First-principles data

HSE06 + SOC gives n-type carriers in InSiSe3 (P-31m) a thermopower at 900 K for a doping level of 1e+18 cm⁻³ of -429 μV K⁻¹, a thermopower at 900 K for a doping level of 1e+19 cm⁻³ of -246 μV K⁻¹ and a thermopower at 900 K for a doping level of 1e+20 cm⁻³ of -145 μV K⁻¹.
r²SCAN predicts that CsAcGeO4 (P21/m) has an average Cs Bader charge of 0.88 e, an average Ac Bader charge of 2.31 e, an average Ge Bader charge of 2.33 e and an average O Bader charge of -1.38 e.
r2SCAN+rVV10 predicts that glassy Si58H42 (mass density 2.069 g cm⁻³) (remark: a learned potential made the glass) has a Young's modulus of 74.4 GPa, an average CN of 4.00, an average nearest-neighbor bond length of 2.319 Å, a per-atom formation energy of 0.195 eV/atom and a mean normal stress (positive in compression) of 5.0 GPa.
r²SCAN predicts that Fe2Co5 (C2/m) has a modulus of rigidity of 113 GPa, a Young's modulus of 285 GPa, a Poisson's coefficient ν of 0.26, a crystal density of 8.59 g/cm³, a bulk modulus of 200 GPa and a universal anisotropy index A^U of 0.78.
r²SCAN gives rock-salt TbSe (Fm-3m) an absorptive part of the interband relative permittivity at 3 eV of 1.3 and an absorptive part of the interband relative permittivity at 5 eV of 5.9.
Experimentally, Ba2N (R-3m) has a volume of 35.03 Å³/atom (293 K, diffraction). rev-vdW-DF2 predicts that dibarium nitride (Ba2N) (R-3m) has a V/N of 33.8 Å³ per atom.
r²SCAN gives rock-salt lanthanum antimonide a net spin moment of 0.00 μ_B/atom.
r2SCAN + SOC gives niobium(III) oxide (Nb2O3) (R-3) (remark: The undoped crystal's own electrons and holes change the coefficient by 10 μV/K or more up to 10¹⁸ per cm³ at 300 K, up to 10²⁰ at 600 K and up to 10²⁰ at 900 K, and the second set's often at heavier doping and lower temperature too. Those values hang on the gap, and on giving electrons and holes the same relaxation time. r2SCAN usually makes a gap too narrow. HSE06 gives these bands a gap of 0.49 eV) an intrinsic S at 300 K of 285 μV K⁻¹, an intrinsic S at 600 K of 180 μV K⁻¹ and an intrinsic S at 900 K of 133 μV K⁻¹.
Experiment gives Mn2GaC (P63/mmc) an ordered moment of 1.51 μB (film, 150 nm, for Mn, 300 K, neutron diffraction). MS1 gives Mn2GaC MAX phase a density of states within about 0.2 eV of the Fermi energy of 0.385 states/eV per atom, a spin polarisation near the Fermi level of -44.34 % and a largest atomic spin magnetic moment of 2.563 μB.
PBEsol predicts that the (110) surface plane of Y2NiF8 (C2/m) (16.5 Å thick film) has a largest atomic spin magnetic moment of 1.676 μB.
HSE06 gives Sr2CdTeO6 (Fm-3m) (on the lattice of Ba2CdTeO6) an average nearest-neighbour interatomic distance of 2.163 Å and an average Sr-site bond length (12 nearest neighbors) of 2.963 Å.
r²SCAN gives SrCa2WN4 (Pbca) an RMS atomic displacement (Sr, a axis, 298 K) of 0.110 Å, a root mean square displacement (RMSD) of Sr along the crystallographic b axis at 298 K of 0.087 Å, a u_rms,∥c(Sr, 298 K) of 0.088 Å, an RMS atomic displacement (Ca, a axis, 298 K) of 0.081 Å, a root mean square displacement (RMSD) of Ca along the crystallographic b axis at 298 K of 0.087 Å and a u_rms,∥c(Ca, 298 K) of 0.087 Å.